DFT results

r2SCAN meta-GGA gives monoclinic La2AuIn2 in C2/m, monoclinic a Bader partial charge averaged over La sites of 1.42 e, a Bader partial charge averaged over Au sites of -1.41 e and a Bader partial charge averaged over In sites of -0.72 e. r2SCAN meta-GGA gives TiCu5 in Cmmm a NN Cu–Cu separation of 2.52 Å and a minimum titanium–copper bond distance d_min of 2.59 Å. r2SCAN+rVV10 predicts that triclinic ZrSe2IBr in P-1, triclinic has an occupied Br 4p band center relative to the valence band maximum of -2.90 eV. r2SCAN+U shifted to the HSE06 gap gives monoclinic TlNiAu2O6 in C2/c, monoclinic a calculated absorption onset relative to the band gap of 0.26 eV, a direct absorption onset at α = 10 μm⁻¹ of 1.91 eV, an optical absorption coefficient for vertical transitions at a wavelength of 589 nm of 11 per μm and an ideal PCE at 0.5 μm absorber thickness (direct transitions only) of 21.4 %. r2SCAN meta-GGA predicts that Co3Ir2 in R-3m has a 400–700 nm absorption cross section per volume of a sphere in water in the small-particle limit of 11 μm²/μm³ and a 700–1350 nm absorption cross section per volume of a sphere in water in the small-particle limit of 2.8 μm²/μm³. DD-RSH-CAM predicts that the point defect H_{i} in tetragonal Be2TeS in I-42d, tetragonal has an ε(+/-) − E_v of 1.50 eV and an E_c − ε(+/-) of 1.83 eV. r2SCAN+rVV10 gives amorphous 73Al2O3-27Nb2O5 (mol%) (remark: a learned potential made the glass) a mass density ρ_m of 3.795 g/cm^3, a Young's modulus of 137.138 GPa, an average number of nearest neighbors per cation of 4.963, a mean bond distance of 1.869 Å and a formation energy per atom of -3.089 eV per atom. r2SCAN meta-GGA predicts that tetragonal YbPd2Si2 in I4/mmm, tetragonal has a ρλ figure of merit along the worst transport axis of 12.6 ×10⁻¹⁶ Ω m² and a spin polarization of the current of 31 %. r2SCAN+rVV10 predicts that trigonal CsIn3Cl8 in P-3m1, trigonal has an occupied Cl 3p band center relative to the valence band maximum of -1.97 eV. r2SCAN+rVV10 predicts that triclinic C13H16N4O7 in P-1, triclinic has a distance to the convex hull of 194 meV/atom, a cohesive energy of 4.85 eV per atom and a mass per unit volume of 1.59 g/cm^3. HSE06 hybrid DFT gives the point defect As_{N} in sinoite (disilicon dinitride oxide) (remark: further charges may be stable) an ε(2+/+) − E_v of 0.37 eV, an E_c − ε(2+/+) of 6.21 eV, an ε(+/0) − E_v of 0.90 eV, an E_c − ε(+/0) of 5.69 eV, an ε(0/2-) − E_v of 5.54 eV and an E_c − ε(0/2-) of 1.05 eV. r2SCAN+rVV10 with HSE06 band edges predicts that InAs(110) [F-43m] on top of GeSe(001) [Pnma] has a valence band step from GeSe to InAs of -0.22 eV and a conduction band step from GeSe to InAs of -1.26 eV. r2SCAN+rVV10 with HSE06 band edges gives the point defect Te_{Cd} in cubic MgCd7Te8 in F-43m, cubic (on the 4b lattice site at 0.5, 0.5, 0.5) a PL band width W(300 K) for electron capture by the +1 state of 0.32 eV. r2SCAN meta-GGA predicts that monoclinic MgSnSi2O6 in C2/c, monoclinic has a per-atom electron population of the occupied O(2p) states of 5.2 and an occupied O 2p band center relative to the valence band maximum of -4.11 eV. r2SCAN meta-GGA gives Co5Ni4Rh in P1 a total magnetic moment per atom of 1.32 Bohr magnetons per atom. r2SCAN+rVV10 gives tetragonal La2NiRhBi4 in P-4m2, tetragonal an electronic density of states at the Fermi level N(E_F) of 0.73 per eV per atom. r2SCAN meta-GGA gives monoclinic Pb4BiSbBr2 in P2/m, monoclinic a length of lattice vector a of 7.907 Å, a unit-cell parameter b of 4.622 Å, a cell length c of 8.010 Å, a mass per unit volume of 7.950 g/cm^3 and a mean nearest-neighbour distance of 3.198 Å. r2SCAN+rVV10 gives amorphous Al65Hf19La16 oxide (remark: a learned potential made the glass; this method failed its lab check; its conductivities tend to be low) a κ_AF at 100 K of 0.387 W m-1 K-1, a κ_AF at 150 K of 0.577 W m-1 K-1, a κ_AF at 200 K of 0.725 W m-1 K-1, a κ_AF at 250 K of 0.835 W m-1 K-1, a κ_AF at 400 K of 1.02 W m-1 K-1 and a κ_AF at 500 K of 1.08 W m-1 K-1. rev-vdW-DF2 gives mullite-type BiMn2O5 a spin contribution to the Mn magnetic moment of 2.96 μ_B. r2SCAN+rVV10 predicts that NdHg(111) [Pm-3m] deposited on RhF3(01-12) [R-3c] has a smallest cross-interface atomic separation of 2.20 Å and an interface dipole potential step ΔV of -5.67 eV. r2SCAN meta-GGA predicts that TiNb4Zn in P4/mmm has an ε_2 at 3 eV excluding the intraband (Drude) term of 18 and an ε_2 at 5 eV excluding the intraband (Drude) term of 12. GGA-PBEsol predicts that cubic BN (boron nitride) in F-43m, cubic ((111) in-plane biaxial strain of -1%) (remark: without LO-TO splitting) has a highest phonon wavenumber at q = 0 (without LO–TO splitting) of 1081 cm^-1. Measurements on unstrained BN (zinc blende, F-43m) find a highest zone-centre phonon of 1055 cm⁻¹ (UV Raman). DFT-LDA predicts that rhombohedral Ag3Cu2 in R-3m, rhombohedral has a calculated VBM–CBM gap of 0.00 eV. r2SCAN+rVV10 gives La2IrBr in R-3m a per-atom electron population of the occupied La(5d) states of 2.0, an occupied La 5d band center relative to the Fermi level of -2.59 eV, a per-atom electron population of the occupied La(4f) states of 0.2, an occupied La 4f band center relative to the Fermi level of -2.60 eV, a per-atom electron population of the occupied Ir(5d) states of 8.0 and an occupied Ir 5d band center relative to the Fermi level of -2.86 eV.